Computed values

Within r2SCAN meta-GGA, V6C5 (space group #151) (T/K = 600) (remark: metallic, and in good metals electrons carry most of the heat; by PBEsol, their part is 13 W/(m K) at 300 K; the lattice part leaves out scattering by electrons, so may be too high) is found to have a lattice contribution to the thermal conductivity of 20 W m-1 K-1, a lattice thermal conductivity κl in the absence of isotopic disorder of 20 W m-1 K-1, a phonon thermal conductivity κph in grains of size 100 nm of 12 W m-1 K-1, a lattice thermal diffusivity (D_lat) of 5.3 mm²/s, a ρc_v of 3.82 MJ/(m³ K) and a mode-heat-capacity-weighted average anharmonic linewidth as a percentage of frequency of 0.79. Within r2SCAN+rVV10, stibnite antimony sulfide (T/K = 300) is found to have a lattice contribution to the thermal conductivity of 1.4 W m-1 K-1, a lattice thermal conductivity κl in the absence of isotopic disorder of 1.4 W m-1 K-1, a phonon thermal conductivity κph in grains of size 100 nm of 1.1 W m-1 K-1, a lattice thermal diffusivity (D_lat) of 0.87 mm²/s, a ρc_v of 1.57 MJ/(m³ K) and a mode-heat-capacity-weighted average anharmonic linewidth as a percentage of frequency of 6.2. Experimentally, it has a thermal conductivity of 1.3 W/(m K) (300 K). MgPtF6 (space group R-3) (at 600 K) was studied in r2SCAN meta-GGA, where its lattice contribution to the thermal conductivity equals 4.8 W m-1 K-1, its lattice thermal conductivity κl in the absence of isotopic disorder equals 4.8 W m-1 K-1, its phonon thermal conductivity κph in grains of size 100 nm equals 4.0 W m-1 K-1, its lattice thermal diffusivity (D_lat) equals 1.5 mm²/s, its ρc_v equals 3.17 MJ/(m³ K) and its mode-heat-capacity-weighted average anharmonic linewidth as a percentage of frequency equals 4.7. Within r2SCAN meta-GGA, Na2Mg2FeH8 (space group #55) (T/K = 300) is found to have a lattice contribution to the thermal conductivity of 5.7 W m-1 K-1, a lattice thermal conductivity κl in the absence of isotopic disorder of 5.7 W m-1 K-1, a phonon thermal conductivity κph in grains of size 100 nm of 4.1 W m-1 K-1, a lattice thermal diffusivity (D_lat) of 2.6 mm²/s and a ρc_v of 2.18 MJ/(m³ K). FeAsP (space group Pmn21) (at 600 K) was studied in r2SCAN meta-GGA, where its lattice contribution to the thermal conductivity equals 17 W m-1 K-1, its lattice thermal conductivity κl in the absence of isotopic disorder equals 17 W m-1 K-1, its phonon thermal conductivity κph in grains of size 100 nm equals 12 W m-1 K-1, its lattice thermal diffusivity (D_lat) equals 5.9 mm²/s, its ρc_v equals 2.89 MJ/(m³ K) and its mode-heat-capacity-weighted average anharmonic linewidth as a percentage of frequency equals 0.63. Ni2PdTiO6 (space group R3) (at 600 K) was studied in r2SCAN+U, where its κL,a equals 6.7 W m-1 K-1, its lattice thermal conductivity along [010] equals 6.7 W m-1 K-1 and its lattice thermal conductivity κl in the c direction equals 6.7 W m-1 K-1. Within r2SCAN meta-GGA, NiCr3S6 (space group #148) (T/K = 600) (remark: metallic, and in good metals electrons carry most of the heat; the lattice part leaves out scattering by electrons, so may be too high) is found to have a κL,a of 3.0 W m-1 K-1, a lattice thermal conductivity along [010] of 3.0 W m-1 K-1 and a lattice thermal conductivity κl in the c direction of 1.4 W m-1 K-1. Within r2SCAN meta-GGA, MgZn2CrN4 (space group #31) (T/K = 300) is found to have a lattice contribution to the thermal conductivity of 25 W m-1 K-1, a lattice thermal conductivity κl in the absence of isotopic disorder of 26 W m-1 K-1, a phonon thermal conductivity κph in grains of size 100 nm of 8.8 W m-1 K-1, a lattice thermal diffusivity (D_lat) of 9.7 mm²/s, a ρc_v of 2.60 MJ/(m³ K) and a mode-heat-capacity-weighted average anharmonic linewidth as a percentage of frequency of 1.2. BaMoSbO6 (space group #149) (T/K = 300) was studied in r2SCAN+U, where its κL,a equals 4.0 W m-1 K-1, its lattice thermal conductivity along [010] equals 4.0 W m-1 K-1 and its lattice thermal conductivity κl in the c direction equals 2.0 W m-1 K-1. Within r2SCAN meta-GGA, yttrium orthoaluminate perovskite (T/K = 300) is found to have a lattice contribution to the thermal conductivity of 11 W m-1 K-1, a lattice thermal conductivity κl in the absence of isotopic disorder of 11 W m-1 K-1, a phonon thermal conductivity κph in grains of size 100 nm of 6.5 W m-1 K-1, a lattice thermal diffusivity (D_lat) of 3.9 mm²/s, a ρc_v of 2.94 MJ/(m³ K) and a mode-heat-capacity-weighted average anharmonic linewidth as a percentage of frequency of 1.5. As measured, YAlO3 (Pnma) has a thermal conductivity of 11 W/(m K) (orthorhombic). ordered W0.75Mo0.25Se2 (space group #187) (T/K = 300) was studied in r2SCAN+rVV10, where its κL,a equals 54 W m-1 K-1, its lattice thermal conductivity along [010] equals 54 W m-1 K-1 and its lattice thermal conductivity κl in the c direction equals 1.4 W m-1 K-1. CsLuSe2 (space group #166) (T/K = 300) was studied in r2SCAN+rVV10, where its lattice contribution to the thermal conductivity equals 2.9 W m-1 K-1, its lattice thermal conductivity κl in the absence of isotopic disorder equals 2.9 W m-1 K-1, its phonon thermal conductivity κph in grains of size 100 nm equals 2.2 W m-1 K-1, its lattice thermal diffusivity (D_lat) equals 2.2 mm²/s, its ρc_v equals 1.32 MJ/(m³ K) and its mode-heat-capacity-weighted average anharmonic linewidth as a percentage of frequency equals 1.4. Within r2SCAN+U, MnFe3O5 (space group #63) (T/K = 600) is found to have a lattice contribution to the thermal conductivity of 2.8 W m-1 K-1, a lattice thermal conductivity κl in the absence of isotopic disorder of 2.8 W m-1 K-1, a phonon thermal conductivity κph in grains of size 100 nm of 2.6 W m-1 K-1, a lattice thermal diffusivity (D_lat) of 0.73 mm²/s, a ρc_v of 3.82 MJ/(m³ K) and a mode-heat-capacity-weighted average anharmonic linewidth as a percentage of frequency of 7.5. Within r2SCAN+rVV10, Ga2CrS4 (space group #2) (T/K = 600) is found to have a lattice contribution to the thermal conductivity of 4.2 W m-1 K-1, a lattice thermal conductivity κl in the absence of isotopic disorder of 4.2 W m-1 K-1, a phonon thermal conductivity κph in grains of size 100 nm of 3.1 W m-1 K-1, a lattice thermal diffusivity (D_lat) of 2.1 mm²/s, a ρc_v of 2.00 MJ/(m³ K) and a mode-heat-capacity-weighted average anharmonic linewidth as a percentage of frequency of 3.1. MnFeTi2O6 (space group #1) (T/K = 600) was studied in r2SCAN+U, where its κL,a equals 4.0 W m-1 K-1, its lattice thermal conductivity along [010] equals 4.0 W m-1 K-1 and its lattice thermal conductivity κl in the c direction equals 3.7 W m-1 K-1. ZnScAlO4 (space group #74) (T/K = 300) was studied in r2SCAN meta-GGA, where its κL,a equals 15 W m-1 K-1, its lattice thermal conductivity along [010] equals 15 W m-1 K-1 and its lattice thermal conductivity κl in the c direction equals 15 W m-1 K-1.